Calculated properties

Calculations on Al3FeAc4O12 (space group Im-3m, cubic) with r²SCAN+U yield a ρ_calc of 8.70 g/cm^3 and a formation energy ΔE_cp relative to the most competing phases of 8 meV atom⁻¹. In experiments on PbZr0.5Ti0.5O3 (perovskite, P4mm), the electronic permittivity is 5.64 (film, spectroscopic ellipsometry). With DFT (r2SCAN), we obtain for TiZrPb2O6 (space group P4mm, tetragonal) a most intense Raman peak of 52 cm-1, an area % of the strongest Raman peak of 28, a Raman scattering efficiency of the most intense mode of 880 ×10⁻⁹ per cm per sr, a total Raman efficiency S_tot of 3200 ×10⁻⁹ per cm per sr and an isotropic average of the electronic dielectric tensor of 5.77. With r²SCAN+U, we obtain for Pu2AgKCl8 (space group P2/m, monoclinic) a K-site V_zz of -1.31 ×10²¹ V/m², an EFG asymmetry parameter η at the K site of 0.79, a K quadrupolar coupling constant C_Q (absolute value) of 1.90 MHz, a highest ν_NQR(K) of 1.05 MHz, an Ag-site V_zz of 7.10 ×10²¹ V/m² and an EFG asymmetry parameter η at the Ag site of 0.17. Calculations on Na4MnNp3Se8 (space group R-3m) with r²SCAN+rVV10 yield a Mn-3d N(E_F) per eV per Mn atom of 0.008, a Np-6d N(E_F) per eV per Np atom of 0.070, a Np-5f N(E_F) per eV per Np atom of 0.67 and a Se-4p N(E_F) per eV per Se atom of 0.060. With DFT-PBEsol, we obtain for Nb2RuCo3 (space group R-3m) a density of states N(E) averaged over approximately E_F ± 0.2 eV of 1.482 states/eV per atom. Calculations on rhombohedral Bi2Te3(0001) covered by cubic TaN(100) with r²SCAN+rVV10 yield a d_min (film–substrate) of 2.99 Å. With DFT (r2SCAN), we obtain for SbBO4 (space group I41/amd, tetragonal) a B_0 of 242 GPa. With r²SCAN+rVV10, we obtain for RhVSe4 (space group Cm) an interband imaginary permittivity ε″ at 3 eV of 15 and an interband imaginary permittivity ε″ at 5 eV of 6.8. Calculations on negative charge carriers (e⁻) in HfCaO3 (space group R-3c, rhombohedral) with HSE06+SOC yield a largest ratio of power factor to scattering time at 300 K of 5.4 ×10¹⁰ W/(m K² s), a largest ratio of power factor to scattering time at 600 K of 21 ×10¹⁰ W/(m K² s) and a largest ratio of power factor to scattering time at 900 K of 44 ×10¹⁰ W/(m K² s). With DFT (r2SCAN), we obtain for Li6Cl2IBr3 (space group P1, triclinic) a ρ_calc of 2.697 g/cm^3, an average distance from each atom to its closest neighbor of 2.445 Å, a lattice parameter a of 7.094 Å, a lattice parameter b of 7.100 Å, a lattice parameter c of 7.137 Å and a mean I–neighbor distance (4 nearest neighbors) of 2.733 Å. Calculations on AlB2 (space group P6/mmm, hexagonal) (uniaxial [0001] strain of -0.5%) with hybrid DFT (HSE06) yield a density of states N(E) averaged over approximately E_F ± 0.2 eV of 0.106 states/eV per atom, a strain energy per atom of 0.341 meV atom⁻¹ and an axial stress under uniaxial loading (tensile positive) of -2.416 GPa. With hybrid DFT (HSE06), we obtain for Bi replacing Ta in O71.43Ta28.57 glass (mean across sites) (remark: this method failed its lab check; a learned potential made the glass; only 1 of 6 sites gave a value) an effective correlation energy U for charge state -1 of -0.98 eV and an effective correlation energy U for charge state -2 of 3.81 eV. With DFT (r2SCAN), we obtain for CuPd2Ge (space group Cmcm, orthorhombic) a Pd-site V_zz of -3.78 ×10²¹ V/m², an EFG asymmetry parameter η at the Pd site of 0.59, a Pd quadrupolar coupling constant C_Q (absolute value) of 60.3 MHz, a highest ν_NQR(Pd) of 17.1 MHz, a Cu-site V_zz of -2.40 ×10²¹ V/m² and an EFG asymmetry parameter η at the Cu site of 0.44. With DFT (r2SCAN), we obtain for WMnAl2 (space group P4mm) a density of states at the Fermi energy of 0.25 per eV per atom. With hybrid DFT (HSE06), we obtain for the (101) surface of Hg2SiS4 (space group I-42m, tetragonal) (5.0-Å-thick slab) a calculated lowest direct band-gap energy E_dir of 3.431 eV. With r²SCAN+rVV10, we obtain for Pd3Cs2S4 (space group Fmmm, orthorhombic) an elastic constant C44 of 10.7 GPa, an elastic constant C55 of 9.5 GPa and an elastic constant C66 of 15.6 GPa. Calculations on V5NiRh2 (space group P-4m2) with DFT (r2SCAN) yield a magnetic moment per atom of 0.27 μB per atom. With DFT-PBEsol, we obtain for AlIrOsZr (space group F-43m, cubic) a B_0 of 238 GPa. With r²SCAN with HSE06 band edges, we obtain for a Ce-site vacancy in Hf3CeO8 (space group P-1, triclinic) (at the chemical potential limit most favorable to the defect) a formation energy at the VBM for charge state -3 of 11.30 eV and a formation energy at the VBM for charge state -4 of 13.13 eV. With DFT (r2SCAN), we obtain for PdFeTa2 (space group P4/mmm, tetragonal) an elastic constant C11 of 330 GPa, an elastic constant C12 of 124 GPa, an elastic constant C13 of 165 GPa, an elastic constant C33 of 303 GPa, an elastic constant C44 of 91.1 GPa and an elastic constant C66 of 32.4 GPa. Calculations on a pair made of Sc replacing Hf and S replacing O in baddeleyite-type HfO2 with PBE0 (remark: S_O–Sc_Hf(+5) may not be converged; the host may rearrange around S_O(+6); S_O(+6) may not be converged; a level of S_O–Sc_Hf may be missing) yield a complex binding energy ((S_O-Sc_Hf)^{•••••} from S_O^{••••••} + Sc_Hf′, positive means attraction) of 2.06 eV. Experiment gives AgGaTe2 (I-42d) a formation enthalpy of -140.2 kJ/mol. Calculations on AgGaTe2 (space group I-42d) with r²SCANh yield a heat of formation of -0.39 eV/atom. With r²SCAN+rVV10, we obtain for NbTiTe4 (space group P2/m, monoclinic) a mean Ti Bader volume of 10.9 Å^3, a mean Nb Bader volume of 15.5 Å^3 and a mean Te Bader volume of 35.3 Å^3. Calculations on Mn3Si2Al (space group Cmmm) (on the lattice of Mn3Ga2Al) with DFT-PBEsol yield a frequency of the lowest Γ-point optical mode (negative values denote imaginary frequencies) of 171.7 cm-1.